Computed values

r2SCAN run on Li3O (R-3c) finished: net spin moment = 0.00 μ_B/atom
r2SCAN run on Bi2GeO5 (Cmc21), Vac_Ge^0 center, Ge-rich finished: E_form = 7.00 eV
r2SCAN run on PtIrVTa (Pmmm) finished: highest-frequency Ta NQR line = 67.6 MHz, V_zz(V) = 0.42 ×10²¹ V/m²
LAK run on SnPdBaSi2 (I4mm) finished: density of states N(E) averaged over approximately E_F ± 0.2 eV = 0.375 states/eV per atom
TM run on LuPo (P63/mmc) finished: cell volume per atom = 29.5 Å³/atom [experiment: LuPo (Fm-3m): volume = 29.20 Å³/atom (diffraction)]
r2SCAN run on Ga2SrAs2O7 (Pnma) finished: incompressibility = 52 GPa
r2SCAN+U+rVV10 run on CsScCrCl6 (C2) finished: calculated band gap = 1.61 eV
HSE06 run on In2NaKO4 (R-3m) finished: calculated band gap = 3.69 eV
HSE06 + spin-orbit coupling run on 2H-GaAs, conduction electrons finished: peak τ-scaled power factor σS²/τ at 300 K = 18 ×10¹⁰ W/(m K² s), peak τ-scaled power factor σS²/τ at 600 K = 64 ×10¹⁰ W/(m K² s), peak τ-scaled power factor σS²/τ at 900 K = 130 ×10¹⁰ W/(m K² s)
PBEsol run on CoLuH6 (R-3m), +2.25% biaxial strain in the (0001) plane, other dimensions held finished: wavenumber of the lowest-lying optical phonon at the Brillouin zone centre (negative if imaginary) = 45.93 cm^-1, mean electronic dielectric constant ε_∞ = 9.284, directionally averaged long-wavelength refractive index = 3.047, refractive index difference n_e − n_o = 0.162
r2SCAN+rVV10 with HSE06 band edges run on KDyS2 (R-3m), S vacancy (remark: further charges may be stable; 4f levels left out) finished: ε(2+/+) − E_v = 1.80 eV, E_c − ε(2+/+) = 1.42 eV, ε(+/0) − E_v = 2.80 eV, E_c − ε(+/0) = 0.41 eV
r2SCAN+D3(BJ) run on NBrCl (P-1), +0.8% biaxial strain in the (100) plane finished: cell volume per atom = 27.5 Å³/atom
r2SCAN run on cubic Laves phase YCo2 (Fd-3m) finished: formation energy from the elements = -0.08 eV/atom
PBEsol with the coupling to phonons run on Mo3Zr3SiC5 (R3m) finished: Sommerfeld coefficient = 12.65 mJ/(mol K²)
optB88-vdW run on Pt2TaSe3Te3 (Cm), at 4 GPa (remark: doubtful: the average over energy may be far from the value at the Fermi level itself, and can even change the other way) finished: density of states N(E) averaged over approximately E_F ± 0.2 eV = 0.499 states/eV per atom
r2SCAN run on PtIr4Ca2B4 (Fmmm) finished: V_zz(Ca) = -2.98 ×10²¹ V/m², (V_xx − V_yy)/V_zz at the Ca site = 0.72, size of the Ca NMR quadrupolar coupling C_Q = 2.94 MHz, highest-frequency Ca NQR line = 0.596 MHz, V_zz(B) = 0.84 ×10²¹ V/m², (V_xx − V_yy)/V_zz at the B site = 0.42
v2-sregTM run on PbNi4Ca4 (C2/m) finished: calculated band gap = 0.00 eV
BEEF-vdW run on 211 MAX phase AlNb2C finished: incompressibility = 176 GPa [experiment: bulk modulus = 208 GPa (anvil cell compression)]
r2SCAN with HSE06 band edges run on Ga2Y4O9 (P21/c), Ga_Y center, site 4e at 0.27 0.1 0.8 (remark: further charges may be stable) finished: zero-phonon line for electron capture in charge state +1 = 4.23 eV, lattice relaxation energy for electron capture by the +1 charge state = 1.40 eV, ⟨ħω⟩ (e⁻ capture, initial q = +1) = 47 meV, Huang–Rhys factor S (lower bound, electron capture, q = +1) = 30.0, classical nonradiative multiphonon (NMP) barrier for electron capture in charge state +1 = 1.43 eV, photoluminescence peak energy for radiative recombination of a conduction-band electron with the defect in charge state +1 = 2.83 eV
r2SCAN run on Al3GaY3P7 (R3m), on the lattice of In3GaAl3P7 finished: conduction-band effective mass = 1.21 m0
HSE06 run on NdOCl (P4/nmm), hole transport finished: Seebeck coefficient at 300 K and a carrier concentration of 1e+18 cm⁻³ = 748 μV K⁻¹, Seebeck coefficient at 300 K and a carrier concentration of 1e+19 cm⁻³ = 549 μV K⁻¹, Seebeck coefficient at 300 K and a carrier concentration of 1e+20 cm⁻³ = 353 μV K⁻¹, Seebeck coefficient at 300 K and a carrier concentration of 1e+21 cm⁻³ = 170 μV K⁻¹
RPBE run on Pt7Co2(0001) surface (P63/mcm), slab: large finished: RPBE-calculated hydrogen adsorption energy ΔE_H* = -0.05 eV, RPBE E_ad(CO) = -1.00 eV, RPBE adsorption energy of H relative to that of CO = 0.95 eV
r2SCAN+U run on AgCoO2 (P63/mmc) finished: mean on-site interatomic force constant (IFC) for Ag = 158 N/m, mean on-site interatomic force constant (IFC) for Co = 500 N/m, mean on-site interatomic force constant (IFC) for O = 281 N/m
PET-OMAD-S (machine-learned potential) run on In2YBa (P4/mmm) finished: formation energy from the elements = -0.48 eV/atom